{"formula": "C11H21 (P-1, Z = 2, 173 K, diffraction)", "source": "experimental", "unit cell volume [Å³]": 510}
{"formula": "Fe3C (Pnma, Z = 4, 280 K, diffraction)", "source": "experimental", "unit cell volume [Å³]": 155.1}